First-principles data

We ran r2SCAN meta-GGA on SnGe19Si12 (I-43m) and found that its E_f is 0.02 eV/atom.

We ran DFT (PBEsol) on Ni2NbGe2 (I4/mmm) and found that its E_f is -0.32 eV/atom.

When Br vacancy in ThNBr (P4/nmm) is calculated with DD-RSH-CAM (remark: further charges may be stable), the ε(+/0) − Ev is 3.18 eV, the Ec − ε(+/0) is 0.97 eV, the ε(0/-) − Ev is 3.86 eV and the Ec − ε(0/-) is 0.29 eV.

We ran r2SCAN meta-GGA on SrY3Ag4 (P4/mmm) and found that its average net Bader charge per Sr atom is 1.26 e, its average net Bader charge per Y atom is 1.58 e and its average net Bader charge per Ag atom is -1.50 e.

When Ag(AsF6)F (Imma, orthorhombic) is calculated with r2SCAN meta-GGA, the valence-band separation Ev1 − Ev2 within the VBM spin channel is 0.10 eV.

When Cd2SnGeP4 (I-4, tetragonal) is calculated with r2SCAN meta-GGA (remark: signs depend on the cell's orientation), the purely electronic Pockels coefficient r63 is -4.51 pm/V, the purely electronic Pockels coefficient r41 is -4.41 pm/V, the purely electronic Pockels coefficient r51 is 0.56 pm/V and the purely electronic Pockels coefficient r13 is 0.57 pm/V.

When W2Ru5Ir (Amm2, orthorhombic) is calculated with r2SCAN meta-GGA, the reflectance at 450 nm is 62 %, the reflectance at 550 nm is 62 %, the reflectance at 633 nm is 60 % and the reflectance at 650 nm is 59 %.

We ran r²SCAN+U on Sr2V3O9 (Cc) and found that its density-of-states mass of conduction electrons is 6.2 m_0, its effective density of states in the conduction band at room temperature is 3.9e+20 cm⁻³, its ΔE to next CB (same spin) is 0.06 eV, its valence band DOS mass is 17 m_0, its NV (300 K) is 1.7e+21 cm⁻³ and its valence-band separation Ev1 − Ev2 within the VBM spin channel is 0.00 eV.

We ran r²SCAN+rVV10 on CrNb2Se6 (P-1, triclinic) and found that its DOS at the Fermi level is 0.17 per eV per atom.

When CoNi8 (I4/mmm) is calculated with EAM (force field), the softest optical mode frequency at q = 0 (negative if unstable) is 175.9 cm⁻¹.

We ran r²SCAN+rVV10 on C13H11NO3S (P-1, triclinic) and found that its electron effective mass is 6.10 m_0.

We ran r2SCAN meta-GGA on tristrontium silicate (Sr3SiO5) (P4/ncc, tetragonal) and found that its percent change in lattice parameter a per 1% change in volume is 0.48 and its Δc/c (%) per 1% ΔV/V is 0.04.

When antimony telluride (Sb2Te3) (Pnma, orthorhombic) (nonmagnetic calculation) is calculated with r²SCAN+rVV10, the D_calc is 6.18 g/cc and the E_coh is 2.72 eV/atom. In the lab, Sb2Te3 (R-3m) shows a density of 6.5 g/cm³ (300 K) and a cohesive energy of 2.53 eV per atom (heats of formation).

We ran r²SCAN+rVV10 on La4IrS3 (I4/mmm, tetragonal) and found that its shortest La–Ir distance is 2.79 angstrom and its shortest La–S distance is 2.92 angstrom.

We ran strained cells' levels (r²SCAN, without spin-orbit coupling) on Cu6HfTaTe7I (R3m, rhombohedral) (temperature: 300, bands: hse06, carriers: electrons, doping: 19) and found that its deformation potential constant E1 for electrons is 0.6 eV.

We ran r2SCAN meta-GGA on yttrium platinum borocarbide (YPt2B2C) (I4/mmm, tetragonal) and found that its 4d-projected electron count per Y site in the occupied bands is 1.8, its centre of gravity of the occupied Y 4d states with respect to the Fermi energy is -3.77 eV, its 5d-projected electron count per Pt site in the occupied bands is 8.8, its centre of gravity of the occupied Pt 5d states with respect to the Fermi energy is -4.65 eV, its 2p-projected electron count per B site in the occupied bands is 2.5 and its centre of gravity of the occupied B 2p states with respect to the Fermi energy is -5.88 eV.

When Sc2RhSi3 (P63/mmc, hexagonal) is calculated with r2SCAN meta-GGA, the volume is 16.8 Å^3/atom.

We ran DFT-LDA on Co2PdNi6 (C2/m, monoclinic) and found that its theoretical energy gap is 0.00 eV.

When TiNbSb (Pnma, orthorhombic) is calculated with r2SCAN meta-GGA, the volume is 19.2 Å^3/atom.

We ran r2SCAN meta-GGA on TlMnScS3 (Cmcm, orthorhombic) and found that its size of the spin moment per manganese atom with spin-orbit interaction included is 3.90 μ_B.

We ran r2SCAN meta-GGA on SrLaSn6 (P4/mmm, tetragonal) and found that its modulus of rigidity (G) is 27.8 GPa, its Young's modulus of elasticity is 70.9 GPa, its Poisson ratio (ν) is 0.27, its D_calc is 6.96 g/cc, its bulk modulus of elasticity is 52.2 GPa and its A^U is 0.26.

When gamma-magnesium orthogermanate is calculated with MN15, the volume is 10.1 Å^3/atom. Measurements on it find a volume of 10.01 Å³/atom (diffraction).

We ran r2SCAN meta-GGA on Pt5GaSn (P4/mmm, tetragonal) and found that its reflectance at 450 nm is 59 %, its reflectance at 550 nm is 60 %, its reflectance at 633 nm is 62 % and its reflectance at 650 nm is 63 %.

We ran r²SCAN+rVV10 on chalcopyrite silver gallium selenide and found that its D_calc is 5.69 g/cc, its formation energy ΔEcp relative to the most competing phases is -28 meV/atom and its E_coh is 3.42 eV/atom. As measured, it has a density of 5.84 g/cm³ (chalcopyrite, X-ray) and a cohesive energy of 3.651 eV per atom (mass spectrometry).